DFT results

diffusion Monte Carlo on cohesion (with LDA's fixed nodes) gives chlorine difluoride (space group P-1, no. 2) a DMC cohesive energy of 1.37 eV/atom.
isotropic Eliashberg theory in PBEsol predicts that Ag2 Lu1 Y1 (space group Fm-3m, no. 225) has a Tc (isotropic Migdal–Eliashberg) of 0.0 K.
RPBE predicts that As1 B2 Sb1 (space group R3m, no. 160) (ε_[0001] = +1.5%, uniaxial) has a conduction-band effective mass of 0.31 m_e.
r2SCAN+rVV10 predicts that H3 K2 Pd1 (space group Cmcm, no. 63) has a heat of formation of -0.3 eV/atom.
PET-MAD, by classical dynamics at 300 K predicts that NiAlGe (space group F-43m) (temperature: 1200) has a linear expansion coefficient α at 300 K from uMLIP molecular dynamics of 12.4 10⁻⁶/K.
r2SCAN gives La2 O4 Te1 Th1 (space group P4/mmm, no. 123) a cell volume per atom of 19 Å^3/atom.
r2SCAN+rVV10 predicts that lithium cyanamide (space group I4/mmm, no. 139) has a net magnetization of 0.0 μB/atom.
PBEsol gives trigonal magnesium antimonide (ε_[11-20] = -1%, uniaxial) a cell volume per atom of 26 Å^3/atom. In experiments on unstrained Mg3Sb2 (P-3m1), the volume is 26.18 Å³/atom (diffraction).
r2SCAN predicts that LiMgBe4 (space group F-43m) has a D_calc of 1.70 g/cm³, a ΔE vs. competing phases of 85 meV per atom, an energy of cohesion of 3.01 eV/atom and a DOS(EF) of 0.22 per eV per atom.
r2SCAN predicts that Ca1 H6 Lu1 Na1 (space group P-6, no. 174) has a heat of formation of -0.6 eV/atom.
r2SCAN+D4 gives Al1 Ge1 Te1 (space group R-3m, no. 166) a minimum directional electron effective mass of 0.07 m_e, a largest principal value of the conduction-band effective mass tensor of 0.61 m_e, an electron density-of-states effective mass of 0.13 m_e, an energy separation to the next conduction band at the CBM of 1.17 eV, a closest approach in energy of the next band to the lowest conduction band in the vicinity of the CBM of 1.12 eV and an effective hole mass mh* along the direction of smallest mass of 0.16 m_e.
HSE06 gives RbSbCl2F4 (space group C2/m) a calculated band gap of 5.1 eV.
HSE06+D3 gives Ag1 F10 Li1 Te2 (space group P-1, no. 2) a calculated band gap of 5.5 eV.
PBE predicts that Li1 Na1 Te1 (space group Pnma, no. 62) has a cell volume per atom of 25 Å^3/atom. In the lab, it shows a volume of 25.07 Å³/atom (diffraction).
r2SCAN gives Ba3W2O9 (space group P63/mmc) a net magnetization of 0.0 μB/atom.
PBEsol gives cubic Laves phase CaPd2 a Poisson's ratio (Hill) of 0.323, an aggregate compressional wave velocity VP of 4.686 km s⁻¹, a polycrystalline transverse sound velocity of 2.394 km s⁻¹ and a Debye characteristic temperature from elastic data of 302.8 K.
PBEsol predicts that AlB2-type molybdenum diboride (pressure: 4 GPa) has a lowest zone-centre optic mode frequency (negative when imaginary) of 306.1 1/cm.
r2SCAN+rVV10 gives zirconium monoiodide (space group R-3m, no. 166) a heat of formation of -0.7 eV/atom.
r2SCAN gives C3 Ce2 Mo2 (space group C2/m, no. 12) a D_calc of 7.94 g/cm³, a ΔE vs. competing phases of -48 meV per atom, an energy of cohesion of 6.37 eV/atom and a DOS(EF) of 0.66 per eV per atom.
r2SCAN+D4 predicts that Bi2 S2 Te1 (space group Immm, no. 71) has a D_calc of 6.29 g/cm³ and a ΔE vs. competing phases of 105 meV per atom.
PBEsol predicts that potassium chloride has a cell volume per atom of 30 Å^3/atom. In experiments on it, the volume is 31.15 Å³/atom (diffraction).
r2SCAN+rVV10 gives Ga12 Rb2 Se13 (space group P-6, no. 174) an IR intensity of the strongest mode of 1479 km/mol per formula unit, a summed intensity of all IR-active modes per unit volume of 4.56 km/mol per Å³, a fraction of the total IR intensity in the strongest line of 40 % and a highest zone-centre vibrational wavenumber excluding the longitudinal-optical (LO) shift of 308 1/cm.
HSE06 gives rock-salt sodium bromide (space group Fm-3m, no. 225) a calculated minimum direct energy gap of 5.301 eV. As measured, it has a band gap of 7.7 eV (single crystal).
r2SCAN predicts that In2Ga4O9 (space group C2/c) has a net magnetization of 0.0 μB/atom.